Computed values

- B1 KCl: HSE06's gap, shifted by Allen-Heine-Cardona theory (PBEsol) and a learned potential's expansion (of a structure that only it relaxed) calculated energy gap (T = 300 K) 5.85 eV; vs observed: band gap 8.7 eV